Simulation summary

Formula, Space group, System, Functional, Remark, Result, experiment
Ba3GeTeS4, "Pnma, No. 62", -, HSEsol, -, calculated band gap Eg 2.8 eV, band gap = 2.5 eV (orthorhombic)
ScYO3, "P3m1, No. 156", -, r2SCAN, -, calculated band gap Eg 4.2 eV, "ScYO3 (phase not stated): band gap = 5.8 eV (film, co-sputtered on Ge)"
Ca3Co2O6, "R-3c, No. 167", -, r2SCAN, -, ρ_calc 4.53 g/cm³, -
Y2O3, "R-3c, No. 167", -, PBEsol, -, average volume per atom 14 A^3/atom, "Y2O3 (Ia-3): volume = 15.07 Å³/atom (298 K, diffraction)"
BeZnSeTe, "P3m1, No. 156", -, PBEsol, -, harmonic mean of the directional hole effective masses 0.322 mₑ; G_VRH 33.82 GPa; Young's modulus (Voigt–Reuss–Hill average) 85.97 GPa; C11 109.8 GPa; C12 41.70 GPa, -
Cs4BeP2, "R-3m, No. 166", -, r2SCAN+rVV10, -, net magnetization 0.0 Bohr magnetons per atom, -
Na2ZnNiO4, "P2/c, No. 13", -, r2SCAN, -, volumetric heat capacity at 298 K in the harmonic approximation (r2SCAN) 3.23 MJ/(m³·K), -
C40 VSi2, "P6_422, No. 181", "(0001) slab, 6.4 Å thick film", PBEsol, doubtful: it includes the strain energy of another functional's geometry, surface formation energy 2.5 J/m2, -